Simulation summary

r2SCAN+rVV10 predicts that orthorhombic NaH2SeI [Pmma] has a nearest-neighbour bond length d(H–Se) of 1.48 Å, a nearest-neighbour bond length d(H–I) of 2.79 Å and a nearest-neighbour bond length d(Na–Se) of 3.03 Å.

r2SCAN meta-GGA gives orthorhombic CrO2 [Pnma] a volume per atom of 10.3 Å^3/atom. In the lab, CrO2 (P42/mnm) shows a volume of 9.50 Å³/atom (diffraction).

r2SCAN+U predicts that triclinic Zn2Fe(PO4)2 [P-1] (evaluated at temperature T = 300 K) has a median heat-carrier MFP of 22 nm, a median v_g (heat carriers) of 3.0 km s⁻¹ and a κ-weighted median phonon relaxation time of 6.1 ps.

r2SCAN+U predicts that the (100) surface of CuReO4 [I-4] has a surface ionization potential (IP) of 6.61 eV.

r2SCAN meta-GGA gives trigonal BaGaSnH [P3m1] a u_rms,∥c(H, 298 K) of 0.155 Å and a r.m.s. amplitude of thermal vibration of H transverse to the c-axis at T = 298 K of 0.166 Å.

r2SCAN meta-GGA predicts that trigonal CsGd(SO4)2 [P-3] has an elastic stiffness C15 of -0.9 GPa.

r2SCAN meta-GGA predicts that monoclinic Fe13Ge2(10-1) [C2/m] has a work function φ of 4.17 eV.

r2SCAN+rVV10 predicts that tetragonal Cs2TcI5Br [I4mm] has an energy above hull (E_hull) of 6 meV/atom, an atomisation energy per atom of 2.94 eV per atom, a volumetric mass density of 4.98 g/cm3 and an E_form (SOC) of -1.046 eV per atom.